1. rock-salt TiN (Fm-3m), +0.8% uniaxial strain along [111]: r2SCAN resistivity from phonons at 300 K (in the basal plane) 17.18 μΩ cm, resistivity from phonons at 300 K (along c) 17.55 μΩ cm, electron-phonon coupling constant λ 0.771, electrons' mean free path at 300 K 3.624 nm; vs experiment: unstrained TiN (Fm-3m): resistivity = 25 μΩ cm (bulk); unstrained TiN (face-centred cubic, Fm-3m): resistivity = 21.7 μΩ cm
2. L10 iron platinum (P4/mmm), +1.6% equibiaxial strain in (001), other strain components zero: SevenNet-0 (machine-learned potential) lowest optical phonon at the zone centre (negative if imaginary) 98.79 cm⁻¹
3. KSbS$_{2}$ (C2/c): HSE06 theoretical band gap 2.30 eV; vs experiment: band gap = 1.67 eV (polycrystal, 300 K, database entry flagged as not calculated)
4. K$_{4}$FeCrS$_{4}$ (I222): r2SCAN density 2.52 g/cm³, energy above competing phases 13 meV/atom, cohesive energy 3.50 eV/atom
5. NaAgCl$_{2}$ (P4/mmm), superlattice with 1/1 periodicity: PBEsol hole mass (harmonic mean over directions) 0.646 m_e, shear modulus (Hill average) 13.22 GPa, Young's modulus (Hill average) 35.84 GPa, Poisson's ratio (Hill average) 0.355, longitudinal speed of sound in a polycrystal 3.823 km/s, transverse speed of sound in a polycrystal 1.811 km/s
6. FePt$_{3}$ (I4/mmm): r2SCAN largest atomic moment 3.48 μB, magnetisation 0.85 T, size of the spin polarisation at Fermi level 25 %, lead of parallel spins over the best other order 91 meV per magnetic atom; vs experiment: Fe0.25Pt0.75 (alloy, Fm-3m): saturation moment per atom = 0.94 μB (4.2 K, magnetization); FePt3 (phase not stated): ordered moment = 3.3 μB (for Fe)
7. C (Fd-3m), +1.6% uniaxial strain along [001], other dimensions held: PBE theoretical band gap 4.02 eV; vs experiment: unstrained C (diamond, Fd-3m): band gap = 5.47 eV
8. Mg$_{2}$Ni$_{3}$Ga (P6$_{3}$/mmc): r2SCAN theoretical band gap 0.00 eV
9. VBr$_{3}$ (vanadium(III) bromide) (Fddd): r2SCAN+U+rVV10 theoretical least direct gap 1.24 eV
10. LuSnGe (Cmcm): r2SCAN density 9.05 g/cm³, energy above competing phases 23 meV/atom, cohesive energy 4.38 eV/atom, states at Fermi level 0.37 per eV per atom
11. GeO$_{2}$–SnO$_{2}$ alloy (5% SnO$_{2}$) doped with Ga to 10^17.8 cm⁻³, grown at 800 °C, anion share 1 and a hydrogen partial pressure of 10^−1 bar, with a post-growth anneal at 750 °C: VASP (PBEsol with hybrid band edges) (remark: hydrogen from H2 or its compound with the anion, whichever gives it the lower chemical potential) acceptor level 0.205 eV
12. TaIrS$_{4}$ (Pmn2$_{1}$), atomically thin sheet, thickness 1 layer: PBE+D3(BJ) surface electron affinity 5.32 eV
13. ordered GaTe$_{0.5}$Se$_{0.5}$ (R3m), atomically thin sheet, 4 layers thick: PBE+D3(BJ) cleavage energy 0.34 J/m²
14. L10 PtZn (P4/mmm), at 7.5 GPa: PBEsol theoretical band gap 0.00 eV
15. CsLaCdTe$_{3}$ (Cmcm): HSE06 theoretical least direct gap 2.45 eV
16. HfZr$_{2}$CN$_{2}$ (P$\bar{3}$m1): PET-OMat-S (machine-learned potential) bulk modulus 229 GPa
17. HgV$_{2}$O$_{6}$ (mercury(II) metavanadate) (C2/m): HSE06 theoretical least direct gap 3.97 eV, theoretical band gap with spin-orbit coupling 3.82 eV
18. Ni2H (P-3m1): r2SCAN largest atomic moment 0.49 μB, magnetisation 0.00 T, size of the spin polarisation at Fermi level 0.0 %, lead of parallel spins over the best other order -9 meV per magnetic atom
19. GeSe (germanium selenide) (Cmcm): r2SCAN+rVV10 formation energy -0.16 eV per atom; vs experiment: GeSe (Pnma): formation enthalpy = -50.3 kJ/mol (298.15 K)
20. Na$_{2}$RhSb (F$\bar{4}$3m): r2SCAN formation energy -0.20 eV per atom
21. rock-salt ZrN (Fm-3m), +1% uniaxial strain along [110]: PET-OMAD-S (machine-learned potential) volume 11.8 Å³ per atom; vs experiment: unstrained ZrN (Fm-3m): volume = 11.99 Å³/atom (diffraction)
22. cristobalite-type boron arsenate: an optimally tuned hybrid with spin-orbit coupling theoretical band gap 8.60 eV
23. 4H-lead(II) iodide: r2SCAN+rVV10 density 6.01 g/cm³, energy above competing phases -732 meV/atom, cohesive energy 2.74 eV/atom; vs experiment: PbI2 (P-3m1): cohesive energy = 139.7 kcal/mol; PbI2 (hexagonal (brucite type), P-3m1): density = 6.16 g/cm³
24. Cs$_{3}$YSb$_{2}$O$_{6}$ (P$\bar{3}$m1): HSE06 theoretical band gap 3.80 eV
25. TaTiMo (P3m1): PET-OMat-S (machine-learned potential) lowest optical phonon at the zone centre (negative if imaginary) 159.9 cm⁻¹
26. gamma-GeSi$_{2}$N$_{4}$: HSE06 formation energy -0.74 eV per atom
27. Cs$_{2}$Sn$_{2}$Se$_{2}$S$_{3}$ (R3): r2SCAN+rVV10 formation energy -0.88 eV per atom
28. calcite-type titanium borate (R$\bar{3}$c): r2SCAN density 3.79 g/cm³, cohesive energy 6.72 eV/atom
29. LuRhGe$_{2}$ (Immm): r2SCAN magnetic moment 0.00 μB per atom
30. hexagonal zinc sulphide, +0.75% biaxial strain parallel to (0001): PBEsol lowest optical phonon at the zone centre (negative if imaginary) 69.12 cm⁻¹, mean lattice thermal conductivity at 300 K 39.83 W/(m K), lattice thermal conductivity across the c axis at 300 K 39.85 W/(m K), lattice thermal conductivity along the c axis at 300 K 39.81 W/(m K), mean lattice thermal conductivity at 300 K with a single isotope of each element 45.03 W/(m K); vs experiment: unstrained ZnS (phase not stated): thermal conductivity = 0.27 W/(cm K) (300 K, pulse method), thermal conductivity = 27.2 W/(m K) (293 K); unstrained ZnS (wurtzite, P63mc): thermal conductivity = 27 W/(m K) (in the basal plane)
31. Zr5AlSn3 (P63/mcm): r2SCAN magnetic moment 0.00 μB per atom
32. Ag3Pt (Pm-3m): optB88-vdW volume 17.4 Å³ per atom